First-principles data

YBi₂O₄I in P4/mmm
functional: r²SCAN
density: 7.82 g/cm³
energy above competing phases: -57 meV/atom
cohesive energy: 4.73 eV/atom

LiMgN in F-43m
functional: an optimally tuned hybrid (PBE-based)
calculated excess of the least direct gap over the band gap, by the optimally tuned hybrid: 0.11 eV
tuned share of exact exchange at short range: 25.2 %
spread of the Wannier function that it's tuned on: 1.48 Å²

CaGa₂O₄ in Fd-3m, spin-restricted
functional: r²SCAN
volume: 12 Å³ per atom
measured: CaGa2O4 (P21/c): volume 13.29 Å³/atom (diffraction)

Cs₄Sn₃I₁₂ in R-3m
functional: r2SCAN+rVV10
volume: 45 Å³ per atom